crystal & symmetry & system & experimental value & functional & remark & result \\
\hline
LiGaSi2O6 & C2/c & holes & - & r²SCAN+SOC & - & maximum power factor divided by relaxation time at 300 K 13 ×10¹⁰ W/(m K² s); maximum power factor divided by relaxation time at 600 K 22 ×10¹⁰ W/(m K² s); maximum power factor divided by relaxation time at 900 K 25 ×10¹⁰ W/(m K² s) \\
Mg6Y5La & Cmmm, orthorhombic & - & - & DFT-r2SCAN & - & bare plasma frequency ωpl 2.72 eV; √⟨v_F²⟩ 2.69 ×10⁵ m/s; interconnect figure of merit ρλ 19.3 ×10⁻¹⁶ Ω m²; lowest Drude plasma frequency 2.43 eV; max. plasma freq. 2.94 eV; best-axis ρλ 17.1 ×10⁻¹⁶ Ω m² \\
germanium (Ge) & - & Li–vacancy defect pair (Li_{i}–V_{Ge}) & - & DFT-HSE06 & the atom fills the vacancy & net magnetic moment of the defect with charge -2 1 μB; net magnetic moment of the defect with charge -3 0 μB \\
PuPtNaO6 & P-31c, trigonal & - & - & DFT-r2SCAN & - & valence band effective density of states Nv at 300 K 4.3e+20 cm^-3; E(VB) − E(VB−1) in the spin channel of the valence-band maximum 0.00 eV; ΔE to VB top of opposite spin 0.03 eV \\
ordered Nb3Al0.5Ga0.5 & Pm-3, cubic & neutral vacancy on the Al sublattice (V_{Al}), 32-atom supercell & - & DFT-r2SCAN & - & average outward displacement of the defect's nearest neighbors 0.017 Å; largest displacement magnitude among host-lattice atoms 0.026 Å \\
P63mc CdBr2(0001) [4H polytype] on F-43m BN(110) & - & - & - & r²SCAN+rVV10 & - & work of separation (WoS) 0.31 J m-2; minimum atom–atom distance between film and substrate 3.24 Å; dipole-induced potential shift at the interface -0.17 eV \\
La8As3Se5 & R-3m, rhombohedral & - & - & r²SCAN+rVV10 & - & small-sphere absorption in water over the 400–700 nm range 10 μm²/μm³; small-sphere absorption in water over the 700–1350 nm range 27 μm²/μm³ \\
copper germanium selenide (Cu2GeSe3) & Cc, monoclinic & Ge-on-Cu antisite defect (Ge_{Cu}), 4a (0.01, 0.25, 0.5), allowed μi giving the lowest defect ΔHf & - & r²SCAN with HSE06 band edges & further charges may be stable & ΔHf (EF = E_VBM + Eg/2) 1.25 eV \\
SnZn2Mg8 & C2/m, monoclinic & - & - & DFT-r2SCAN & - & 44 component of the elastic stiffness tensor in Voigt notation 24.7 GPa; 55 component of the elastic stiffness tensor in Voigt notation 9.8 GPa; 66 component of the elastic stiffness tensor in Voigt notation 23.1 GPa; 15 component of the elastic stiffness tensor in Voigt notation -6.8 GPa; 25 component of the elastic stiffness tensor in Voigt notation 3.2 GPa; 35 component of the elastic stiffness tensor in Voigt notation -3.7 GPa \\
TlGaTe2 & I4/mcm & at 300 K & - & r²SCAN+rVV10 & - & cutoff frequency for 50% of the phonon heat transport in 100 nm grains 56 cm⁻¹; cutoff frequency for 90% of the phonon heat transport in 100 nm grains 196 cm⁻¹ \\
L12 Pt3Fe & - & - & ordered moment = 3.3 μB (for Fe, neutron diffraction) & DFT-HSE06 & not the ground state & electronic density of states near the Fermi level (within about 0.4 eV) 0.363 states/eV per atom; near-EF spin polarization -16.61 %; highest spin magnetic moment among all atomic sites 3.830 μB \\
Ti2GaC MAX phase & P63/mmc & Mo substituting for Ti, 1 in 16 & - & HSE12 & - & electronic density of states near the Fermi level (within about 0.4 eV) 0.230 states/eV per atom \\